Simulation summary

r2SCAN meta-GGA gives KNa3H4 (space group Pm-3m, cubic) a net spin moment of 0.0 μ_B/atom.
GFN1-xTB (tight binding) gives NiSi2 (space group Fm-3m) a lowest zone-center optical phonon frequency (negative if imaginary) of 175.0 cm⁻¹.
DD-r²SCANH with spin-orbit coupling predicts that Rb2LiAlF6 (space group Fm-3m, cubic) has an E_g^dir − E_g (DD-r2SCANH) of 0.00 eV.
r2SCAN meta-GGA predicts that RbSrTiNbO6 (space group Cm, monoclinic) has a mass per unit volume of 5.28 g/cc, an energy above the convex hull of competing phases of 27 meV/atom and a cohesive energy of the solid of 6.13 eV per atom.
r2SCAN meta-GGA gives SrZnO2 (space group Pnma, orthorhombic) an average volume per atom of 14 Å3/atom. Experiment gives SrZnO2 (Pnma) a volume of 13.90 Å³/atom (diffraction).
r²SCAN+U predicts that MnCrO4 (space group Pc, monoclinic) has a calculated energy band gap of 0.4 eV.
SCAN gives RuIrSi2 (space group P4/mmm, tetragonal) a calculated energy band gap of 0.0 eV.
r²SCAN+rVV10 gives MgTeCl6 (space group R-3, rhombohedral) a net spin moment of 0.0 μ_B/atom.
HSE06@PBE predicts that the (010) facet of ottemannite Sn2S3 (space group Pnma, orthorhombic) (3.8-Å-thick slab) has a calculated energy band gap of 3.1 eV. In experiments on bulk Sn2S3 (Pnma), the band gap is 1.15 eV (powder, optical measurement).
r²SCAN+rVV10 gives Na2BaHgP2 (space group Pmc2_1, orthorhombic) a mass per unit volume of 4.88 g/cc and a cohesive energy of the solid of 2.73 eV per atom.
GGA-PBEsol predicts that corundum-type In2O3 (space group R-3c, rhombohedral) ([1-100], [0001] shear strain component = +4.5%) (remark: doubtful) has a total (electronic + ionic) dielectric constant of 13.
r2SCAN meta-GGA gives Na2InSbS4 (space group C2, monoclinic) a net spin moment of 0.0 μ_B/atom.
GGA-PBE predicts that Cs2NaVS4 (space group Fddd, orthorhombic) has a mass per unit volume of 2.73 g/cc, an energy above the convex hull of competing phases of 6 meV/atom and a cohesive energy of the solid of 3.69 eV per atom.
r2SCAN meta-GGA gives ZnSiN2 (space group R3m, rhombohedral) an electron effective mass m* of 0.25 m_e.
GGA-PBEsol gives GaAl2N3 (space group I4/mmm, tetragonal) (uniaxial strain ∥ [100]: +2%) (remark: doubtful) an electron effective mass m* of 0.35 m_e.
r2SCAN meta-GGA gives Gd3MgH8 (space group Pm-3m) a formation energy from the elements of -0.6 eV per atom.
GGA-PBE gives Pt2Al3 (space group P-3m1, trigonal) (uniaxial strain ∥ [0001]: +1%) a density of states within about 0.2 eV of the Fermi energy of 0.175 states/eV per atom, a strain energy of 1.267 meV/atom and a uniaxial tensile stress (negative in compression) of 2.507 GPa.
r2SCAN meta-GGA predicts that Re2FeB2 (space group Immm) has a net spin moment of 0.3 μ_B/atom.
VASP (PBEsol with hybrid band edges) predicts that (Cd, O)-codoped GaSe (10^16 and 10^16 cm⁻³, respectively) grown at 575 °C and an anion share of 1 has a log10 p (cm^-3) of 15.69, a thermal ionisation energy of the acceptor of 0.177 eV, a common logarithm of the compensating charge per cubic centimetre of 14.95 and a supersaturation in energy terms of -0.127 eV.
r2SCAN meta-GGA predicts that Li2GeO3 (space group Cmc2_1, orthorhombic) has a mass per unit volume of 3.53 g/cc, an energy above the convex hull of competing phases of 5 meV/atom and a cohesive energy of the solid of 4.72 eV per atom. In experiments on Li2GeO3 (Cmc21), the density is 3.5 g/cm³ (single crystal, 293 K, ultrasonic velocity).
r2SCAN meta-GGA predicts that Cs3As (space group Cmcm, orthorhombic) has a net spin moment of 0.0 μ_B/atom.
r2SCAN meta-GGA predicts that NdTc4Si2 (space group Cmmm) (remark: 4f moments left out) has a net spin moment of 0.0 μ_B/atom.
r2SCAN meta-GGA gives HfPd2Zn (space group Fm-3m, cubic) a net spin moment of 0.0 μ_B/atom.
HSE06 hybrid DFT predicts that tungstenite (WS2) (space group P6_3/mmc, hexagonal) has a calculated energy band gap of 1.6 eV. When WS2 (P63/mmc) is measured, the band gap is 1.3 eV (2H, bulk).
r2SCAN meta-GGA gives A15 Ta3Sb a lowest zone-center optical phonon frequency (negative if imaginary) of 89.59 cm⁻¹.
HSE06 hybrid DFT gives antifluorite Li2O a calculated energy band gap of 6.6 eV. In experiments on Li2O (Fm-3m), the optical gap is 6.6 eV (optical absorption).
r²SCAN, of the electrons alone gives GeNCl (space group Pmmn, orthorhombic) an optical birefringence of 0.300 and a refr. index of 2.178.
r²SCAN+rVV10 gives NaCrSe (space group P4/nmm, tetragonal) a net spin moment of 0.0 μ_B/atom.
r2SCAN meta-GGA predicts that NaNbSi2O6 (space group C2/c) has a net spin moment of 0.0 μ_B/atom.
r2SCAN meta-GGA predicts that Sr3CaTiO6 (space group I4mm, tetragonal) has a mass per unit volume of 4.59 g/cc and a cohesive energy of the solid of 5.85 eV per atom.
r2SCAN meta-GGA gives Hg2Zn2(SO4)3 (space group C2/c) a formation energy from the elements of -1.3 eV per atom.
revPBE+D3(BJ) gives 3C-SiC (space group F-43m) (+2% uniaxial strain along [110]) a hole effective mass (harmonic mean over directions) of 0.500 m_e, a strain energy of 5.696 meV/atom and a uniaxial tensile stress (negative in compression) of 8.943 GPa. Experiment gives unstrained SiC (3C, F-43m) a hole mass of 0.45 m_e.